Simulation summary

crystal & space group & functional & result & experiment \\
\hline
Se2 Ta3 Te4 & #156 & hybrid DFT (HSE06) & max. abs. magnetic moment per Ta atom (within atomic spheres) 0.44 μ_B & - \\
delafossite silver nickelate & #166 & hybrid DFT (HSE06) & max. abs. magnetic moment per Ni atom (within atomic spheres) 1.04 μ_B & AgNiO2 (2H delafossite, charge-ordered tripled cell, P6322): ordered moment = 1.552 μB (for Ni, 4 K, neutron powder diffraction) \\
F5 Mn1 & #4 & hybrid DFT (HSE06) & max. abs. magnetic moment per Mn atom (within atomic spheres) 1.83 μ_B; max. abs. magnetic moment per F atom (within atomic spheres) 0.11 μ_B & - \\
Br5 Cs2 F1 Pa1 & #107 & hybrid DFT (HSE06) & max. abs. magnetic moment per Pa atom (within atomic spheres) 0.76 μ_B & - \\
KNaNbCl6 & P-31c & hybrid DFT (HSE06) & max. abs. magnetic moment per Nb atom (within atomic spheres) 0.64 μ_B & - \\